Computed values

- NbO4V(010) surface (Pbcn, no. 60), 11.5 Å thin film: HSE largest spin moment on one atom 1.572 μB
- SiTi2Zn5 (Pbam, no. 55): r²SCAN interband ε2 (3 eV) 11, interband ε2 (5 eV) 18
- SSeSi (Cmmm, no. 65), at 2 GPa: optPBE-vdW calculated band gap 2.0 eV
- CdF6Ir (R-3, no. 148): HISS volume 15 Å³/atom
- MnO9Ra3Ta2 (P-3m1, no. 164): r²SCAN+U shifted to the HSE06 gap refractive index at long wavelengths 2.08, electronic permittivity 4.31, refractive index at 589 nm 2.12, birefringence at long wavelengths 0.017, birefringence at 589 nm 0.018, Abbe number 35
- NiPd2Sn (P4/mmm, no. 123): MS-B86bl formation energy -0.4 eV/atom
- Au2La8Ru (C2/m, no. 12): r²SCAN calculated band gap 0.0 eV
- Bi2O6Sr(10-11) surface (P6_3/mcm, no. 193), 8.8 Å thin film: GGA-PBEsol surface electron affinity 6.2 eV
- C2SiZr (P3m1, no. 156), -1.2% equibiaxial strain in (0001): GW (G0W0 from r²SCAN) calculated smallest direct gap 0.989 eV
- CoGe2 (Cmce), (311) surface, no spin: GGA-PBEsol work function 4.7 eV
- RbKS (Pnma), Ba on K's site: r²SCAN+rVV10 with HSE06 band edges transition level above valence band (+1/0) 3.33 eV, transition level below conduction band (+1/0) 0.08 eV
- ZnPS3 on In2Se3-up: r²SCAN+rVV10 with HSE06 band edges (remark: this method failed a lab check: barrier for holes) hole barrier from the lower sheet into the upper -0.107 eV
- P6Sb4Se18 (P2_1/c, no. 14), As_Se center, site 4e, (x, y, z) = (0.16, 0.65, 0.11), μ limit with the lowest defect E_form: r²SCAN+rVV10 with HSE06 band edges formation energy with Fermi level at valence band top (charge +1) 0.28 eV, formation energy with Fermi level at valence band top (charge 0) 1.06 eV, formation energy with Fermi level at valence band top (charge -1) 1.60 eV
- Mn(SCN)2 (manganous thiocyanate) (C2/m, no. 12): r²SCAN+rVV10 quadrupole coupling size (S) 34.2 MHz, highest NQR line (S) 17.1 MHz
- CdK2Pb (Cmcm, no. 63): r²SCAN rms displacement along one axis at 0 K (K) 0.075 Å, rms displacement along one axis at 0 K (Cd) 0.053 Å, rms displacement along one axis at 0 K (Pb) 0.043 Å
- Co2GeSiY (I4mm, no. 107): r²SCAN nearest neighbours (Co–Si) 2.24 Å, nearest neighbours (Co–Ge) 2.33 Å, nearest neighbours (Y–Ge) 3.02 Å
- C7H14N4O5S (P1, no. 1): r²SCAN+rVV10 bulk modulus 25 GPa
- AlFe2Mn (I4/mmm, no. 139): HSE (remark: doubtful: the run may have ended in a false, metastable or unconverged electronic or spin state) net magnetic moment 0.0 μB/atom; vs expt.: AlFe2Mn (Fm-3m): saturation moment per atom 0.395 μB (magnetization)
- GeNbO (P-42_1m, no. 113): r²SCAN density 7.03 g/cm³, energy above competing phases 100 meV/atom, cohesive energy 5.85 eV/atom, states at Fermi level 0.28 per eV per atom
- Pd12Au3Bi (P4/mmm): HSE calculated band gap 0.0 eV
- Al2Ga2Yb (I4/mmm, no. 139): r²SCAN-L volume 19 Å³/atom
- Mg3Nb2O8 (Cmce), Sm at the Mg position, crystallographic site 8e, x/a = 0.25, y/b = 0.13, z/c = 0.25: r²SCAN with HSE06 band edges (remark: further charges may be stable) unpaired electrons outside 4f shells (charge +1) 0.00, unpaired electrons outside 4f shells (charge 0) 1
- C2N5Ti7 (R-3m, no. 166): PBEsol+DMFT largest lasting moment of a d shell in the paramagnet 0.095 μB, largest instantaneous moment of a d shell 1.462 μB
- CoLa4Zn (F-43m, no. 216): r²SCAN electrons per atom (filled shells, La 5d) 2.4, band centre from the Fermi level (filled shells, La 5d) -1.37 eV, electrons per atom (filled shells, La 4f) 0.2, band centre from the Fermi level (filled shells, La 4f) -1.09 eV, electrons per atom (filled shells, Co 3d) 7.9, band centre from the Fermi level (filled shells, Co 3d) -1.57 eV